First-principles data

DFT-r2SCAN predicts that CaCoGeH [P4/nmm] has a bulk resistivity at room temperature of 29.6 μΩ-cm.
DFT-PBEsol gives TiWAlC [#187] a bulk resistivity at room temperature of 41.8 μΩ-cm.
DFT-r2SCAN gives fcc iridium a bulk resistivity at room temperature of 4.7 μΩ-cm. Experiment gives it a resistivity of 5.1 μΩ cm (fcc, 293 K).
DFT-PBEsol gives VNbCN [#156] a bulk resistivity at room temperature of 22.6 μΩ-cm.
DFT-r2SCAN predicts that NiAs-type PtSn [#194] has a bulk resistivity at room temperature of 7.6 μΩ-cm.
DFT-r2SCAN gives YNi2GeP [#107] a bulk resistivity at room temperature of 17.0 μΩ-cm.
DFT-PBEsol predicts that cubic titanium carbide (-0.5% [111] uniaxial strain) has a bulk resistivity at room temperature of 12.3 μΩ-cm. Measurements on unstrained TiC (face-centred cubic, Fm-3m) find a resistivity of 68 μΩ cm (298 K).
DFT-PBEsol gives Ti2Mo2CN [#119] a bulk resistivity at room temperature of 78.8 μΩ-cm.
DFT-PBEsol gives NbSiAs [#129] (-3.6% equibiaxial strain in (001)) (remark: doubtful: the k-mesh, or the interpolation on it, may be too coarse) a bulk resistivity at room temperature of 27.7 μΩ-cm. Measurements on unstrained NbSiAs (P4/nmm) find a resistivity of 410 μΩ cm (300 K).
DFT-PBEsol predicts that Ti3CdC [Pm-3m] has a bulk resistivity at room temperature of 32.5 μΩ-cm.
DFT-r2SCAN predicts that HoGa2 (holmium digallide) [#191] has a bulk resistivity at room temperature of 30.3 μΩ-cm.
DFT-PBEsol gives Li2PtH2 [Immm] a bulk resistivity at room temperature of 6.0 μΩ-cm.